The measured atomic electron affinity of rubidium is 0.49 eV.

The element strontium has an atomic electron affinity of 0.052 eV.